First-principles data

Zr2AsN2 (I4/mmm), at 2 GPa | DFT (PBEsol) | lowest optical phonon at the zone centre (negative if imaginary): 42.43 cm⁻¹
Al4P3As (R3m, #160) | PET-MAD-S 1.6 (machine-learned potential) | lowest optical phonon at the zone centre (negative if imaginary): 71.10 cm⁻¹
α-LiGaO2 (R-3m, #166) | DFT (PBEsol) | lowest optical phonon at the zone centre (negative if imaginary): 214.4 cm⁻¹ | mean electronic relative permittivity: 3.736 | mean linear thermal expansion coefficient at 300 K: 14.91 10⁻⁶/K | thermal expansion coefficient across the c axis at 300 K: 11.94 10⁻⁶/K | thermal expansion coefficient along the c axis at 300 K: 20.84 10⁻⁶/K | mean Grüneisen parameter at 300 K: 1.586; vs experimental value: LiGaO2 (Pna21): electronic permittivity = 2.9 (along b, spectroscopic ellipsometry), linear thermal expansion coefficient = 10.1 10⁻⁶/K (along a, 293 to 1423 K, high-temperature X-ray powder diffraction), linear thermal expansion coefficient = 21.1 10⁻⁶/K (along b, 293 to 1423 K, high-temperature X-ray powder diffraction), linear thermal expansion coefficient = 13.6 10⁻⁶/K (along c, 293 to 1423 K, high-temperature X-ray powder diffraction)
CdZnSe2 (P3m1) | WC | lowest optical phonon at the zone centre (negative if imaginary): 31.91 cm⁻¹
GaN | DFT (PBEsol) | lowest optical phonon at the zone centre (negative if imaginary): 136.1 cm⁻¹ | mean electronic relative permittivity: 5.851 | long-wavelength refractive index (mean over directions): 2.419; vs experimental value: electronic permittivity = 5.4 (wurtzite), refractive index = 2.33 (wurtzite, visible range)
cubic ZrO2 (Fm-3m, #225) | SevenNet-l3i5 (machine-learned potential) | lowest optical phonon at the zone centre (negative if imaginary): 212.3 cm⁻¹
TaWGe4 (P4/mmm, #123) | PET-MAD-S 1.6 (machine-learned potential) | lowest optical phonon at the zone centre (negative if imaginary): 119.2 cm⁻¹
frankdicksonite (BaF2), uniaxial [001] strain of -2.4% | DFT (PBEsol) | lowest optical phonon at the zone centre (negative if imaginary): 186.4 cm⁻¹ | mean lattice thermal conductivity at 300 K: 7.570 W/(m K) | lattice thermal conductivity across the c axis at 300 K: 7.641 W/(m K) | lattice thermal conductivity along the c axis at 300 K: 7.427 W/(m K) | mean lattice thermal conductivity at 300 K with a single isotope of each element: 7.591 W/(m K); vs experimental value: unstrained BaF2 (Fm-3m): thermal conductivity = 11.7 W/(m K), thermal conductivity = 0.109 W/(cm K) (single crystal, 305 K)
BeSnS2 (P-4m2, #115) | PET-OMat-S (machine-learned potential) | lowest optical phonon at the zone centre (negative if imaginary): 104.8 cm⁻¹
B2 MgAg (Pm-3m, #221), ε_biax = +4.5% in the (001) plane | EAM (force field) | lowest optical phonon at the zone centre (negative if imaginary): 201.5 cm⁻¹
Ge5Si7 (Cm, #8) | GFN1-xTB (tight binding) | lowest optical phonon at the zone centre (negative if imaginary): 60.97 cm⁻¹
AuCu3-type ScGa3, ε_biax = -2.25% in the (111) plane | DFT (PBE) | lowest optical phonon at the zone centre (negative if imaginary): 126.7 cm⁻¹
ScInGaN3 (P3m1, #156) | DFT (PBE) | lowest optical phonon at the zone centre (negative if imaginary): 113.8 cm⁻¹
AlAs, uniaxial [110] strain of -3.6% | DFT (PBEsol) | lowest optical phonon at the zone centre (negative if imaginary): 356.9 cm⁻¹ | mean lattice thermal conductivity at 300 K: 68.64 W/(m K) | mean lattice thermal conductivity at 300 K with a single isotope of each element: 68.64 W/(m K); vs experimental value: unstrained AlAs (zincblende, F-43m): thermal conductivity = 0.8 W/(cm K), or 80 W/(m K)
Li2CP2 (I4/mmm, #139) | WC | lowest optical phonon at the zone centre (negative if imaginary): 81.53 cm⁻¹
Si2As2O (Cmc21, #36) | DFT (PBEsol) | lowest optical phonon at the zone centre (negative if imaginary): 68.56 cm⁻¹ | mean electronic relative permittivity: 9.211 | mean lattice thermal conductivity at 300 K: 12.50 W/(m K) | mean lattice thermal conductivity at 300 K with a single isotope of each element: 12.55 W/(m K) | long-wavelength refractive index (mean over directions): 3.035
hcp Sc | DFT (PBE) | lowest optical phonon at the zone centre (negative if imaginary): 131.5 cm⁻¹
B3 ZnO, ε_biax = -1.2% in the (001) plane | PBE+D3 | lowest optical phonon at the zone centre (negative if imaginary): 415.4 cm⁻¹
TiMoN (R3m, #160) | PET-OMat-S (machine-learned potential) | lowest optical phonon at the zone centre (negative if imaginary): 173.5 cm⁻¹
Mg3Sb2 (P-3m1, #164) | DFT (PBEsol) | lowest optical phonon at the zone centre (negative if imaginary): 74.65 cm⁻¹
AuBiBr4 (Cmmm, #65) | PBE+D3(BJ) | lowest optical phonon at the zone centre (negative if imaginary): -31.72 cm⁻¹
RbSnAs (P63mc, #186) | DFT-LDA | lowest optical phonon at the zone centre (negative if imaginary): 37.93 cm⁻¹
CoTe (P63/mmc, #194) | PET-OMat-S (machine-learned potential) | lowest optical phonon at the zone centre (negative if imaginary): 94.37 cm⁻¹
MgZn2S2Te (P3m1, #156) | DFT (PBEsol) (remark: doubtful) | lowest optical phonon at the zone centre (negative if imaginary): 44.53 cm⁻¹